SrLa2MnO6 (space group P21/c) | PET-OMat, harmonic, on a structure that the potential relaxed and DFT didn't | MLIP ratio of the top to the bottom of the first phonon gap (1 if gapless): 1 | zero-point vibrational energy (ZPVE) from a machine-learning interatomic potential: 53.6 meV atom⁻¹ | vibrational entropy at 298 K from a machine-learning potential: 234 J/(mol K)
CoGeNa<sub>2</sub>O<sub>4</sub> (space group Pmn2<sub>1</sub>) | a learned potential, harmonic, on a structure that the potential relaxed and DFT didn't | MLIP ratio of the top to the bottom of the first phonon gap (1 if gapless): 1.07 | zero-point vibrational energy (ZPVE) from a machine-learning interatomic potential: 64.8 meV atom⁻¹ | vibrational entropy at 298 K from a machine-learning potential: 163.2 J/(mol K)
ZrO (space group C2/m) | a learned potential, harmonic, on a structure that the potential relaxed and DFT didn't | MLIP ratio of the top to the bottom of the first phonon gap (1 if gapless): 1.08 | zero-point vibrational energy (ZPVE) from a machine-learning interatomic potential: 56.7 meV atom⁻¹ | vibrational entropy at 298 K from a machine-learning potential: 42.4 J/(mol K)
Rh<sub>4</sub>SnZn<sub>3</sub> (space group P4/mmm) | a learned potential, harmonic, on a structure that the potential relaxed and DFT didn't | MLIP ratio of the top to the bottom of the first phonon gap (1 if gapless): 1 | zero-point vibrational energy (ZPVE) from a machine-learning interatomic potential: 31.4 meV atom⁻¹ | vibrational entropy at 298 K from a machine-learning potential: 256.8 J/(mol K)
N<sub>5</sub>Na<sub>3</sub>Si<sub>3</sub> (space group Cm) | a learned potential, harmonic, on a structure that the potential relaxed and DFT didn't | MLIP ratio of the top to the bottom of the first phonon gap (1 if gapless): 1 | zero-point vibrational energy (ZPVE) from a machine-learning interatomic potential: 88.3 meV atom⁻¹ | vibrational entropy at 298 K from a machine-learning potential: 170 J/(mol K)
AlF<sub>6</sub>Na<sub>3</sub> (space group R3) | a learned potential, harmonic, on a structure that the potential relaxed and DFT didn't | MLIP ratio of the top to the bottom of the first phonon gap (1 if gapless): 1.06 | zero-point vibrational energy (ZPVE) from a machine-learning interatomic potential: 54.7 meV atom⁻¹ | vibrational entropy at 298 K from a machine-learning potential: 229 J/(mol K) [measured: AlF6Na3 (P21/c): standard entropy = 238.5 J/(mol K) (298.15 K, evaluated compilation)]
Ni<sub>3</sub>RuSb<sub>3</sub> (space group P2<sub>1</sub>) | PET-MAD, harmonic, on a structure that the potential relaxed and DFT didn't | MLIP ratio of the top to the bottom of the first phonon gap (1 if gapless): 1 | zero-point vibrational energy (ZPVE) from a machine-learning interatomic potential: 27.3 meV atom⁻¹ | vibrational entropy at 298 K from a machine-learning potential: 254.1 J/(mol K)
MoO<sub>6</sub>RuSc (space group P-42<sub>1</sub>m) | PET-MAD, harmonic, on a structure that the potential relaxed and DFT didn't | MLIP ratio of the top to the bottom of the first phonon gap (1 if gapless): 1.03 | zero-point vibrational energy (ZPVE) from a machine-learning interatomic potential: 68.8 meV atom⁻¹ | vibrational entropy at 298 K from a machine-learning potential: 154.8 J/(mol K)
GeN<sub>4</sub>ScTa (space group P4<sub>1</sub>) | a learned potential, harmonic, on a structure that the potential relaxed and DFT didn't | MLIP ratio of the top to the bottom of the first phonon gap (1 if gapless): 1.03 | zero-point vibrational energy (ZPVE) from a machine-learning interatomic potential: 76.6 meV atom⁻¹ | vibrational entropy at 298 K from a machine-learning potential: 114.1 J/(mol K)
CaNiN2 (space group C2/m) | PET-OMat, harmonic, on a structure that the potential relaxed and DFT didn't | MLIP ratio of the top to the bottom of the first phonon gap (1 if gapless): 1.2 | zero-point vibrational energy (ZPVE) from a machine-learning interatomic potential: 69.9 meV atom⁻¹ | vibrational entropy at 298 K from a machine-learning potential: 95.2 J/(mol K)
AuPdPt<sub>2</sub> (space group Pmma) | PET-OMat, harmonic, on a structure that the potential relaxed and DFT didn't | MLIP ratio of the top to the bottom of the first phonon gap (1 if gapless): 1 | zero-point vibrational energy (ZPVE) from a machine-learning interatomic potential: 20.7 meV atom⁻¹ | vibrational entropy at 298 K from a machine-learning potential: 170.8 J/(mol K)
CaNiSc<sub>2</sub> (space group Pmc2<sub>1</sub>) | PET-OMat, harmonic, on a structure that the potential relaxed and DFT didn't | MLIP ratio of the top to the bottom of the first phonon gap (1 if gapless): 1 | zero-point vibrational energy (ZPVE) from a machine-learning interatomic potential: 27.2 meV atom⁻¹ | vibrational entropy at 298 K from a machine-learning potential: 146.4 J/(mol K)
MoNi<sub>2</sub>Si<sub>2</sub> (space group P2<sub>1</sub>/c) | PET-MAD, harmonic, on a structure that the potential relaxed and DFT didn't | MLIP ratio of the top to the bottom of the first phonon gap (1 if gapless): 1.12 | zero-point vibrational energy (ZPVE) from a machine-learning interatomic potential: 46.5 meV atom⁻¹ | vibrational entropy at 298 K from a machine-learning potential: 122.5 J/(mol K)
CuSc3O6 (space group P-1) | PET-MAD, harmonic, on a structure that the potential relaxed and DFT didn't | MLIP ratio of the top to the bottom of the first phonon gap (1 if gapless): 1 | zero-point vibrational energy (ZPVE) from a machine-learning interatomic potential: 69.0 meV atom⁻¹ | vibrational entropy at 298 K from a machine-learning potential: 167 J/(mol K)
YMg9 (space group P-6m2), element: Y | a learned potential, harmonic, on a structure that the potential relaxed and DFT didn't | MLIP ratio of the top to the bottom of the first phonon gap (1 if gapless): 1 | zero-point vibrational energy (ZPVE) from a machine-learning interatomic potential: 29.5 meV atom⁻¹ | vibrational entropy at 298 K from a machine-learning potential: 337 J/(mol K) | centroid of the Y partial VDOS from a machine-learned force field (MLFF): 110 1/cm | MLIP-predicted per-axis RMS thermal displacement of Y atoms at 298 K: 0.117 angstrom
beta-Al2TiO5 (space group Cmcm) | a learned potential, harmonic, on a structure that the potential relaxed and DFT didn't | MLIP ratio of the top to the bottom of the first phonon gap (1 if gapless): 1.01 | zero-point vibrational energy (ZPVE) from a machine-learning interatomic potential: 86.6 meV atom⁻¹ | vibrational entropy at 298 K from a machine-learning potential: 101.6 J/(mol K) [measured: standard entropy = 109.62 J/(mol K) (298 K)]